silicon lanthanum oxynitride glass (La/(Si+La) = 0.46, N/(N+O) = 0.39) | r2SCAN (remark: a learned potential made the glass) | computed gap with tail states 3.119 eV
(100)-oriented Cs2PbBr4 surface in C2/m, thickness t = 18.7 Å | PBEsol | surface energy 0.13 J/m²
Pd6Ag3Te in P21/m | PBEsol | bulk modulus 155 GPa
(001)-oriented TiNi4P2 surface in P42/mnm, thickness t = 3.5 Å | r²SCAN+rVV10 | work function 4.83 eV
Ga2Al2As3Sb in P3m1 | rSCAN | mean electron mass 0.09 electron masses
AgMgPO4 in I-4 | r2SCAN | largest shear thickness coupling k2 4.7 % | largest clamped film e31f 0.33 C/m² | largest harvesting figure 2.1 GPa
Cu2Au3Al2 in C2/m | r2SCAN | reflectance (450 nm) 60 % | reflectance (550 nm) 66 % | reflectance (633 nm) 69 % | reflectance (650 nm) 70 %
La3YO6 in Ia-3, substitutional Mg on the Y site | HSE06 (remark: further charges may be stable) | transition level above valence band (+2/+1) 0.58 eV | transition level below conduction band (+2/+1) 3.96 eV | transition level above valence band (+1/-1) 1.06 eV | transition level below conduction band (+1/-1) 3.47 eV
Al2S3 in I41md | r2SCAN | lattice constant a 6.742 Å | lattice constant c 10.58 Å
Ta6NbRu5 in Immm | r2SCAN | elastic constant (C44) 87.5 GPa | elastic constant (C55) 125 GPa | elastic constant (C66) 97.5 GPa
Rb2TiSi3O9 in P63/m, holes | HSE06 + SOC | highest power factor over relaxation time (300 K) 16 ×10¹⁰ W/(m K² s) | highest power factor over relaxation time (600 K) 26 ×10¹⁰ W/(m K² s) | highest power factor over relaxation time (900 K) 29 ×10¹⁰ W/(m K² s)
Zr3Co2IrGa3 in P-62m | r2SCAN | permittivity at 633 nm (ε1) 14 | permittivity at 633 nm (ε2) 27
scheelite-type BaWO4, holes | r²SCAN + SOC (remark: The holes are so heavy that they may hop rather than move in bands, which the calculation assumes) | Seebeck coefficient at 600 K (doping 1e+18 per cm³) 832 μV/K | Seebeck coefficient at 600 K (doping 1e+19 per cm³) 634 μV/K | Seebeck coefficient at 600 K (doping 1e+20 per cm³) 436 μV/K | Seebeck coefficient at 600 K (doping 1e+21 per cm³) 240 μV/K
Na2O-SiO2 glass (molar ratio 20:80) | r²SCAN+rVV10 (remark: a learned potential made the glass) | density 2.32 g/cm³
P63/mmc Zr(10-10) on Fm-3m LaBi(100) | r²SCAN+rVV10 | work of separation 1.94 J/m² | shortest distance across 3.08 Å | contact potential -0.03 eV
AlYO3 in P21/m | r2SCAN | volume 13.8 Å³ per atom [observed: AlYO3 (P63/mmc): volume 12.34 Å³/atom (diffraction)]